First-principles data

We ran HSEsol on TlLiCu2Br4 (No. 23) and found that its compression modulus is 15 GPa.
When SrMgZnSi2 (No. 119) is calculated with DFT (r2SCAN), the C11 is 121 GPa, the C12 is 30.5 GPa, the C13 is 33.4 GPa, the C33 is 124 GPa, the C44 is 51.3 GPa and the C66 is 36.8 GPa.
When Ho6NpO12 (No. 148) is calculated with DFT (r2SCAN), the V/N is 14 Å³/atom.
When La2ScPd3Al4 (P-4m2) is calculated with DFT (r2SCAN), the 5d-projected local density of states at the Fermi level per eV per lanthanum atom is 1.00, the 4f-projected local density of states at the Fermi level per eV per lanthanum atom is 0.11, the 3d-projected local density of states at the Fermi level per eV per scandium atom is 1.25, the 4d-projected local density of states at the Fermi level per eV per palladium atom is 0.25 and the 3p-projected local density of states at the Fermi level per eV per aluminum atom is 0.72.
We ran r2SCAN + SOC on HfMnRh4Zn2 (No. 123) and found that its orbital magnetic moment of rhodium with spins along the b axis is -0.012 Bohr magnetons and its orbital moment μL of Rh for spins parallel to the a axis is 0.000 Bohr magnetons.
We ran DFT (r2SCAN) on CoNi4Ru (C2/m) and found that its C11 is 369 GPa, its C12 is 175 GPa, its C13 is 124 GPa, its C22 is 317 GPa, its C23 is 175 GPa and its C33 is 371 GPa.
We ran HSE06 + SOC on electrons in CdZn3S4 (P-43m) and found that its S (600 K, doping 1e+18 cm⁻³) is -375 μV/K, its S (600 K, doping 1e+19 cm⁻³) is -188 μV/K and its S (600 K, doping 1e+20 cm⁻³) is -59 μV/K.
When ordered Mg0.75Cd0.25Po (No. 215) is calculated with r2SCAN+rVV10 shifted to the HSE06 gap, the absorption coefficient at 589 nm from direct transitions is 5.2 per μm and the ideal solar conversion efficiency of a 0.5 micron thick PV cell without phonon-assisted absorption is 30.9 %.
When CaP2N4 (No. 9) is calculated with DFT (r2SCAN), the me* is 1.10 m0.
We ran r2SCAN+rVV10 on Nb3TeBr4Cl3 (No. 156) and found that its V/N is 26 Å³/atom.
We ran r2SCAN+rVV10 on Ni5SbTe2 (No. 139) and found that its unscreened plasma frequency is 3.81 eV, its rms band velocity at the Fermi level is 3.94 ×10⁵ m/s, its ρ0λ product is 13.8 ×10⁻¹⁶ Ω m², its ωp,min is 1.56 eV, its maximum Drude plasma frequency is 4.53 eV and its ρλ along the most favorable axis is 9.80 ×10⁻¹⁶ Ω m².
Measurements on CuRhO2 (R-3m) find a volume of 11.71 Å³/atom (diffraction). We ran DFT (r2SCAN) on 3R-CuRhO2 and found that its V/N is 12 Å³/atom.
We ran DFT (r2SCAN) on Hf3RhIr2Al3 (P-62m) and found that its mean interband ε″ (800–2500 nm) is 27.
We ran r2SCAN+rVV10 on the Ti-terminated pentatitanium trisilicide (0001) (Mn5Si3 type)–ruthenium aluminide (110) interface and found that its interfacial separation is 1.23 Å.
When LuRhF7 (No. 4) is calculated with DFT (r2SCAN), the principal EFG component Vzz at the Lu site is 11.6 ×10²¹ V/m², the Lu quadrupolar asymmetry parameter ηQ is 0.50, the magnitude of the Lu quadrupole coupling constant is 976 MHz, the highest pure quadrupole resonance frequency of lutetium is 204 MHz, the principal EFG component Vzz at the Rh site is -22.2 ×10²¹ V/m² and the Rh quadrupolar asymmetry parameter ηQ is 0.08.
We ran DFT (r2SCAN) on a neutral arsenic-on-nitrogen antisite (AsN) in In2Al2NAs3 (No. 38) (32-atom simulation cell, with respect to the elemental phases) and found that its defect formation energy is -0.9 eV.
We ran DFT (r2SCAN) on Mg7In4 (P-6m2) and found that its V/N is 23 Å³/atom.
When CuCo5 (No. 189) is calculated with PET-OMat-S (machine-learned potential) (remark: without LO-TO splitting), the maximum zone-center phonon frequency (no LO-TO splitting) is 275 cm^-1.
We ran r2SCAN+rVV10 on C6H14Cl6N2Pt (No. 166) and found that its me* is 7.30 m0.
We ran DFT (r2SCAN) on Hf4PdC3 (No. 166) and found that its interband imaginary permittivity ε″ at 0.5 eV is 55, its interband imaginary permittivity ε″ at 0.75 eV is 41, its interband imaginary permittivity ε″ at 1 eV is 32, its interband imaginary permittivity ε″ at 1.25 eV is 25, its interband imaginary permittivity ε″ at 1.5 eV is 17 and its interband imaginary permittivity ε″ at 2 eV is 17.
We ran DFT (r2SCAN) on U3B2C4 (Immm) and found that its spontaneous magnetization is 0.35 T.
We ran PBE+D3 on Pd2ZrIn (No. 225) and found that its formation enthalpy is -0.7 eV/atom.
When indium manganite (MnInO3) (No. 11) is calculated with r2SCAN+U shifted to the HSE06 gap, the direct absorption onset at α = 1 μm⁻¹ is 3.30 eV, the calculated onset energy in excess of the band gap Eg is 0.55 eV, the direct absorption onset at α = 10 μm⁻¹ is 3.50 eV, the absorption coefficient at 589 nm from direct transitions is 0.00 per μm and the ideal solar conversion efficiency of a 0.5 micron thick PV cell without phonon-assisted absorption is 1.8 %.
When NdZn5 (No. 191) is calculated with DFT (r2SCAN), the highest phonon frequency ω_max is 249 cm^-1, the first moment of the normalized phonon density of states is 131 cm^-1, the Debye characteristic temperature from the first moment of the phonon spectrum is 252 K, the largest gap in the vibrational density of states (VDOS) is 0 cm^-1, the zero-point energy correction is 24.4 meV/atom and the cv at 298 K is 0.306 J g⁻¹ K⁻¹.
We ran DFT (PBEsol) on silver aluminum selenide (AgAlSe2) (No. 115) and found that its lowest zone-center optical phonon frequency (negative if imaginary) is 44.65 cm^-1, its directionally averaged lattice thermal conductivity κL at 300 K is 1.809 W m-1 K-1, its in-plane (⊥ c) lattice thermal conductivity at 300 K is 2.052 W m-1 K-1, its c-axis κ_lat at 300 K is 1.324 W m-1 K-1 and its average κL at 300 K (isotopically pure) is 1.818 W m-1 K-1.
We ran r2SCAN+rVV10 on U2HfSe6 (No. 12) and found that its energy above the convex hull is 64 meV/atom, its atomisation energy per atom is 5.34 eV/atom, its calculated density is 7.19 g/cc and its energy of formation including the spin-orbit interaction is -1.470 eV/atom.
When P on Sn's site in BeSnP2 (I-42d) (in the growth that favours it most) is calculated with r2SCAN with HSE06 band edges, the defect formation energy of the +1 charge state for EF at the valence band edge is 0.35 eV and the defect formation energy of the 0 charge state for EF at the valence band edge is 1.66 eV.
We ran mBEEF on ordered In0.25Al0.75As (No. 121) and found that its V/N is 24 Å³/atom.
When HfMnNi6 (No. 194) is calculated with DFT (r2SCAN), the net magnetic moment μ is 0.7 μB per atom.
We ran r2SCAN+rVV10 shifted to the HSE06 gap on ZrSnSeS3 (Pmn21) and found that its index of refraction along a at a wavelength of 589 nm is 3.63, its refractive index along the b axis at 589 nm is 3.51 and its n (E ∥ c, λ = 589 nm) is 2.86.
When epsilon1-copper germanide (No. 59) is calculated with DFT (r2SCAN), the principal EFG component Vzz at the Ge site is 1.90 ×10²¹ V/m², the Ge quadrupolar asymmetry parameter ηQ is 0.59, the magnitude of the Ge quadrupole coupling constant is 8.99 MHz and the highest pure quadrupole resonance frequency of germanium is 1.45 MHz.
We ran r2SCAN+rVV10 on DyTmH2Cl4 (No. 187) and found that its V/N is 19 Å³/atom.